Within r2SCAN+rVV10, AlInAs₂(100) [zincblende (110)] on top of LiB₃O₅(100) is found to have a work of separation of 0.80 J/m², a shortest distance across of 1.77 Å and an interface dipole of 2.24 eV.
KU(PO₄)₂ (space group R-3) was studied in r2SCAN+U, where its electron density of states mass equals 10 m_e, its effective density of conduction states at 300 K equals 8e+20 per cm³, its distance to the next conduction band of its spin equals 0.02 eV, its distance to the conduction bottom of the other spin equals 0.15 eV, its hole density of states mass equals 14 m_e and its effective density of valence states at 300 K equals 1.4e+21 per cm³.
Ba2ZnIn3 (space group Cm) was studied in r2SCAN+rVV10, where its volume equals 30.2 Å³/atom.
AgFe(SeO₃)₂ (space group Pna2₁) was studied in r2SCAN+U, where its net magnetic moment equals 0.00 μB/atom.
Tl4PoCl2 (space group I-42d) was studied in r2SCAN+rVV10, where its volume equals 32.1 Å³/atom.
Ru₂As₃P (space group Pm) was studied in DFT-r2SCAN, where its elastic constant (C44) equals 83.5 GPa, its elastic constant (C55) equals 154 GPa, its elastic constant (C66) equals 156 GPa, its elastic constant (C15) equals -2.6 GPa, its elastic constant (C25) equals -1.5 GPa and its elastic constant (C35) equals -5.7 GPa.
Within r2SCAN+U+rVV10, Ni₂RhI₆ (space group C2/m) is found to have a sizes of spin moments (with spin-orbit coupling, Ni) of 1.51 μB and a sizes of spin moments (with spin-orbit coupling, Rh) of 0.65 μB.
aluminum monotelluride (AlTe) (space group C2/m) was studied in DFT-r2SCAN, where its hole mass (harmonic mean over directions) equals 0.541 m_e.
Si at the Ga position in luzonite Ga₃AlAs₄ (space group P-43m) (defect formation energy minimized over growth conditions) was studied in r2SCAN with HSE06 band edges, where its formation energy with Fermi level in mid gap equals 0.40 eV.
Within r2SCAN+rVV10, MoPt3P5 (space group Pca21) is found to have a net magnetic moment of 0.00 μB/atom.
Within DFT-r2SCAN, Ba₂RhPd₃In₄ (space group P-4m2) is found to have an interband ε2 (3 eV) of 6.5 and an interband ε2 (5 eV) of 3.9.
Within DFT-PBEsol, IrNiCu (space group I4mm) (pressurized to 7.5 GPa) is found to have a lowest optical phonon at the zone centre (negative if imaginary) of 153.0 cm⁻¹.
ScZrGe₂ (space group Amm2) was studied in DFT-r2SCAN, where its electrons per atom (filled shells, Sc 3d) equals 2.0, its band centre from the Fermi level (filled shells, Sc 3d) equals -1.93 eV, its electrons per atom (filled shells, Zr 4d) equals 3.2, its band centre from the Fermi level (filled shells, Zr 4d) equals -2.25 eV, its electrons per atom (filled shells, Ge 4s) equals 1.3 and its band centre from the Fermi level (filled shells, Ge 4s) equals -9.21 eV.
Within DFT-r2SCAN, CsGdMo2O8 (space group P2/c) (remark: without LO-TO splitting) is found to have a highest zone-center phonon frequency of 969 cm-1.
Within DFT-r2SCAN, Mg₃TiZn₈ (space group P3m1) is found to have a formation energy of -0.16 eV/atom.
LaSrMg₄ (space group F-43m) was studied in DFT-r2SCAN, where its phonon-limited resistivity at 300 K equals 38.6 μΩ cm.
Within r2SCAN+rVV10, C₆H₁₈CaN₂O₇ (space group C2/c) is found to have a volume of 8.3 Å³/atom. Experiment gives it a volume of 8.73 Å³/atom (213 K, diffraction).
Within DFT-r2SCAN, the HfGaGe(131) surface (space group Cmcm) (remark: on (131), next to Ge and Hf) is found to have a barrier to splitting adsorbed H2 in r2SCAN of 0.33 eV and a transition-state energy for splitting H2 in r2SCAN of -0.12 eV.
CdMg₃Te₄ (space group R3m) was studied in DFT-PBEsol, where its lowest optical phonon at the zone centre (negative if imaginary) equals 25.24 cm⁻¹, its mean electronic relative permittivity equals 6.272, its long-wavelength refractive index (mean over directions) equals 2.504 and its birefringence (extraordinary less ordinary index) equals -0.032.
Th2Zn17-type Sm₂Fe₁₅Al₂ was studied in DFT-r2SCAN (remark: 4f moments left out), where its log moment slope with log volume equals 0.68 and its hydrostatic bulk modulus equals 120 GPa.
Within DFT-r2SCAN, Na₅PS₄F₂ (space group Amm2) is found to have a volume of 19.8 Å³/atom.
GaSCl (space group P2₁/m) was studied in HSE06+D3, where its volume equals 25.7 Å³/atom.
WRu2P (space group P4/mmm) was studied in DFT-r2SCAN, where its wavelength (dip in reflectance) equals 410 nm and its reflectance (dip in reflectance) equals 54 %.
Within DFT-r2SCAN, Sc₄CuZn₂Ga (space group R-3m) is found to have an electrons per atom (filled shells, Sc 3d) of 2.0, a band centre from the Fermi level (filled shells, Sc 3d) of -1.73 eV, an electrons per atom (filled shells, Cu 3d) of 9.7, a band centre from the Fermi level (filled shells, Cu 3d) of -3.23 eV, an electrons per atom (filled shells, Zn 3d) of 9.9 and a band centre from the Fermi level (filled shells, Zn 3d) of -7.36 eV.